Calculated properties

With r²SCAN+rVV10, we obtain for trigonal Zr$_2$Mn$_2$N (No. 164) a crystal density of 6.31 g/cm3, an energy relative to competing phases of 216 meV per atom, a cohesive energy E$_c$ of 5.44 eV per atom and a DOS at the Fermi level of 0.53 per eV per atom.
With GGA-PBEsol, we obtain for rhombohedral ZrRuN$_2$ (No. 166) (uniaxial strain ε = +1.5% along [11$\bar{2}$0]) a c of 13.21 Å, a crystal density of 8.791 g/cm3, an average nearest-neighbor distance of 2.169 Å, a d$_{min}$(Ru–first shell) of 2.145 Å, a d$_{max}$ from Ru to its first coordination shell of 2.160 Å and an average strain perpendicular to the loading direction of -0.413 %.
With r²SCAN, we obtain for monoclinic Sr$_2$FeOsO$_6$ (No. 14) a crystal density of 7.06 g/cm3, an energy relative to competing phases of -68 meV per atom and a cohesive energy E$_c$ of 5.58 eV per atom.
With the Bethe-Salpeter equation (on r²SCAN's bands), we obtain for hexagonal Ar$_3$Hg (No. 194) a S$_1$ exciton binding energy (BSE) of 1.974 eV, a first bright exciton energy above S$_1$ of 0.000 meV, a total oscillator strength of the lowest bright exciton of 3.56 per nm³ and an exciton singlet–triplet splitting of 725.0 meV.
Calculations on tetragonal Sc$_2$IrIn (No. 123) with r²SCAN yield a crystal density of 8.42 g/cm3, a cohesive energy E$_c$ of 5.23 eV per atom and a DOS at the Fermi level of 0.508 per eV per atom.
With PBEsol with the coupling to phonons, we obtain for cubic CaLaTl$_2$ (No. 225) a Sommerfeld coefficient of 13.23 mJ/(mol K²).
With AM05+SOC, we obtain for ThCr2Si2-type BaRu$_2$As$_2$ a density of states within about 0.2 eV of the Fermi energy of 0.367 states/eV per atom.
Calculations on hexagonal BaScGeH (No. 187) with PET-MAD-S 1.6 (machine-learned potential) yield a formation energy of -0.70 eV per atom.
With DFT-LDA, we obtain for a two-dimensional crystal of Ge₄SSeTe₂ (both in-plane lattice constants changed by +2%) an effective mass of electrons of 0.19 m₀.
Calculations on hexagonal ErPdSb (No. 186) with r²SCAN+rVV10 (remark: 4f levels left out) yield a computed energy gap of 0.00 eV. Experimentally, ErPdSb (F-43m) has a band gap of 0.28 eV (polycrystal, Arrhenius slope of high-temperature resistivity).
Calculations on monoclinic Nb$_2$I$_3$Br$_5$ (No. 8) with r²SCAN+rVV10 yield a crystal density of 5.03 g/cm3 and a cohesive energy E$_c$ of 3.39 eV per atom.
With GGA-PBEsol, we obtain for tetragonal Hf$_2$N (No. 136) (ε$_{biax}$ = +1% in the (001) plane) a lattice parameter a of 5.340 Å, a c of 3.205 Å, a crystal density of 13.48 g/cm3, an average nearest-neighbor distance of 2.224 Å, a d$_{min}$(Hf–first shell) of 2.224 Å and a d$_{max}$ from Hf to its first coordination shell of 2.234 Å.
With r²SCAN, we obtain for triclinic NaB$_4$F$_{13}$ (No. 1) a crystal density of 2.25 g/cm3, an energy relative to competing phases of 4 meV per atom and a cohesive energy E$_c$ of 5.12 eV per atom.
With GGA-PBEsol, we obtain for trigonal SrAs$_2$O$_6$ (No. 162) (remark: doubtful) a computed energy gap of 3.50 eV.
With GGA-PBEsol, we obtain for cubic BaCl$_2$ (No. 225) (pressurized to 2 GPa) a hole conductivity effective mass (directional harmonic mean) of 1.054 m₀.
With r²SCAN+rVV10, we obtain for trigonal MnNi$_2$P$_2$ (No. 164) a crystal density of 6.07 g/cm3, an energy relative to competing phases of 77 meV per atom, a cohesive energy E$_c$ of 4.59 eV per atom and a DOS at the Fermi level of 0.46 per eV per atom.